{"compound": "Ni₂AuIn", "space_group": "I-4m2", "method": "r2SCAN meta-GGA", "field gradient Vzz (In) [×10²¹ V/m²]": -0.71, "field gradient's asymmetry (In)": 0.00, "quadrupole coupling size (In) [MHz]": 13.2, "highest NQR line (In) [MHz]": 2.20}
{"compound": "Tc2N", "space_group": "P63/mmc", "method": "rev-vdW-DF2", "magnetic moment [μB/atom]": 0.00}
{"compound": "EuY2F8", "space_group": "Cm", "method": "r2SCAN meta-GGA", "energy above hull [meV/atom]": 13, "cohesive energy [eV/atom]": 5.96, "density [g/cm³]": 5.48}
{"compound": "SrCoP₂O₇", "space_group": "P2₁/c", "method": "r2SCAN+U", "electron density of states mass [m_e]": 24, "effective density of conduction states at 300 K [per cm³]": 2.9e+21, "distance to the next conduction band of its spin [eV]": 0.00, "hole mass [m_e]": 25, "hole density of states mass [m_e]": 12, "effective density of valence states at 300 K [per cm³]": 1.1e+21}
{"compound": "Ni₄PdPt", "space_group": "Pmmm", "method": "r2SCAN meta-GGA", "interband ε2 (3 eV)": 9.6, "interband ε2 (5 eV)": 5.1}
{"compound": "Cs₂Rb₂TeSe", "space_group": "P4mm", "method": "r2SCAN+rVV10", "nearest neighbours (Rb–Se) [Å]": 3.52, "nearest neighbours (Rb–Te) [Å]": 3.63, "nearest neighbours (Cs–Se) [Å]": 3.64}
{"compound": "YFePdGe₂", "space_group": "I-4m2", "method": "r2SCAN with spin–orbit coupling", "magnetic anisotropy constant [MJ/m³]": -1.17, "magnetic anisotropy energy [meV per magnetic atom]": -0.64}
{"compound": "Pt₂ZrAl", "space_group": "P6₃/mmc", "method": "r2SCAN meta-GGA", "mean interband ε2 from 800 to 2500 nm": 14}
{"compound": "Hf₃Cu", "space_group": "P4/mmm", "system": "(110) surface plane, 8.8 Å film", "method": "HSE06 hybrid DFT", "remark": "doubtful: it includes the strain energy of another functional's geometry", "surface energy [J/m2]": 1.87}
{"compound": "CsPaOBr₄", "space_group": "C2/m", "method": "r2SCAN+rVV10", "energy above hull [meV/atom]": 2, "cohesive energy [eV/atom]": 4.59, "density [g/cm³]": 5.14, "formation energy with spin-orbit coupling [eV/atom]": -2.258}
{"compound": "Fe₃Ni₂Rh₂", "space_group": "C2/m", "method": "r2SCAN meta-GGA", "magnetisation [T]": 1.65, "spin polarisation at Fermi level [%]": -66}
{"compound": "Mg6CoO8", "space_group": "Fm-3m", "method": "r2SCAN+U", "volume [Å³/atom]": 9.7}
{"compound": "SrV₄O₁₀", "space_group": "Cm", "method": "r2SCAN+U", "shear modulus [GPa]": 48.6, "Young's modulus [GPa]": 125, "Poisson ratio": 0.29, "density [g/cm³]": 3.90, "hydrostatic bulk modulus [GPa]": 90.3, "universal anisotropy index": 0.75}
{"compound": "C12H10Cl2N2O4Pd", "space_group": "P-1", "method": "r2SCAN+rVV10", "volume [Å³/atom]": 10.6, "experiment": "volume 11.43 Å³/atom (295 K, diffraction)"}
{"compound": "Ba₄N₂ClF", "space_group": "R-3m", "method": "r2SCAN+rVV10", "electron density of states mass [m_e]": 1.4, "effective density of conduction states at 300 K [per cm³]": 4e+19, "distance to the next conduction band [eV]": 0.56, "hole mass [m_e]": 3.9, "hole density of states mass [m_e]": 8.5, "effective density of valence states at 300 K [per cm³]": 6.2e+20}
{"compound": "NaNb13O33", "space_group": "C2/m", "method": "r2SCAN meta-GGA", "electron density of states mass [m_e]": 1.6, "effective density of conduction states at 300 K [per cm³]": 5e+19, "distance to the next conduction band [eV]": 0.09, "hole mass [m_e]": 7.6, "hole density of states mass [m_e]": 6.6, "effective density of valence states at 300 K [per cm³]": 4.3e+20}